DFT results

- Li2ReO3 (C2/m): DFT (r2SCAN) highest magnetic moment on any atom 0.72 Bohr magnetons, net magnetization 0.00 T, lowest energy among non-FM spin configurations, referenced to FM -132 meV per magnetic atom
- KMnF₄ (R3̄, No. 148): DFT (r2SCAN) highest magnetic moment on any atom 3.19 Bohr magnetons, net magnetization 0.51 T [experiment: KMnF4 (P21/c): ordered moment 2.83 μB (for Mn, 1.5 K, neutron powder diffraction)]